## RuRhGa2 (Fm-3m)
HISS results
atomic volume: 13 Å^3/atom

## ordered CsBa0.25Sr0.75AsO3 (P3)
r2SCAN results
atomic volume: 21 Å^3/atom

## Cs3Ag2Cl (P4/mmm)
HSE06 results
atomic volume: 43 Å^3/atom

## ZrRhBi (F-43m)
r2SCAN results
atomic volume: 22 Å^3/atom

## TaFe4Pd (F-43m)
r2SCAN results
atomic volume: 13 Å^3/atom

## MgCN2 (Pnma)
N12 results
atomic volume: 10 Å^3/atom

## WVSiGe3 (Amm2)
r2SCAN results
atomic volume: 14 Å^3/atom

## KAsSe2 (Cc)
r2SCAN0 results
atomic volume: 32 Å^3/atom
experimental value: KAsSe2 (P1): volume 30.79 Å³/atom (diffraction)

## In2Si2O7 (P21/m)
PBEsol results
atomic volume: 12 Å^3/atom
experimental value: In2Si2O7 (C2/m): volume 11.89 Å³/atom (300 K, diffraction)

## Pd3Zn5 (Cmmm)
r2SCAN results
atomic volume: 14 Å^3/atom

## CsTl2MoCl8 (P2/m)
r2SCAN+U+rVV10 results
atomic volume: 29 Å^3/atom

## CoNi2Zn (P4/mmm)
PET-OMat-S (machine-learned potential) results
atomic volume: 11 Å^3/atom